Formula  Symmetry  System  Method  Result  observed
RbPdTe  C2/m  -  r2SCAN+rVV10  energy above the ground-state hull 33 meV/atom; cohesive energy per atom 3.35 eV/atom; total density of states (TDOS) at E$_{F}$ 0.32 per eV per atom; γ$_{bare}$ 2.25 mJ/(mol K²); crystallographic density D$_{x}$ 5.48 g cm⁻³; formation energy with SOC -0.748 eV/atom  -
PaPt$_{3}$  P6$_{3}$/mmc  -  r2SCAN meta-GGA  energy above the ground-state hull 0.0 meV/atom; cohesive energy per atom 6.95 eV/atom; total density of states (TDOS) at E$_{F}$ 0.43 per eV per atom; γ$_{bare}$ 4.04 mJ/(mol K²); crystallographic density D$_{x}$ 18.84 g cm⁻³; formation energy with SOC -1.086 eV/atom  -
RbBS$_{2}$  R$\bar{3}$c  -  r2SCAN+rVV10  vibrational entropy at 50 K 25.2 J/(mol K); vibrational entropy at 100 K 55.2 J/(mol K); vibrational entropy at 200 K 97.6 J/(mol K); vibrational entropy at 298 K 127.2 J/(mol K); vibrational entropy at 600 K 188.0 J/(mol K); vibrational entropy at 1000 K 236.8 J/(mol K)  -
Nb$_{4}$Ir$_{5}$  I4/mmm  -  PBEsol+DMFT  Sommerfeld coefficient 14.661 mJ/(mol K²)  -
ZrCoP  Pnma  -  r2SCAN meta-GGA  vibrational entropy at 50 K 2.7 J/(mol K); vibrational entropy at 100 K 16.2 J/(mol K); vibrational entropy at 200 K 47.7 J/(mol K); vibrational entropy at 298 K 72.6 J/(mol K); vibrational entropy at 600 K 121.2 J/(mol K); vibrational entropy at 1000 K 158.7 J/(mol K)  -
Fe$_{2}$Co$_{3}$  P3m1  -2% uniaxial strain along [0001]  PBEsol+DMFT  Sommerfeld coefficient 57.45 mJ/(mol K²)  -
LaPdZnSi$_{2}$  I$\bar{4}$m2  -  r2SCAN meta-GGA  energy above the ground-state hull 0.0 meV/atom; cohesive energy per atom 4.56 eV/atom; total density of states (TDOS) at E$_{F}$ 0.24 per eV per atom; γ$_{bare}$ 2.85 mJ/(mol K²); crystallographic density D$_{x}$ 6.69 g cm⁻³  -
trimanganese silicide (Mn3Si)  Pm$\bar{3}$n  -  PBEsol+DMFT  Sommerfeld coefficient 33.132 mJ/(mol K²)  Mn3Si (Fm-3m): Sommerfeld coefficient = 68.8 mJ/(mol K²) (roughly, at low temperatures, from the heat capacity, on a polycrystal)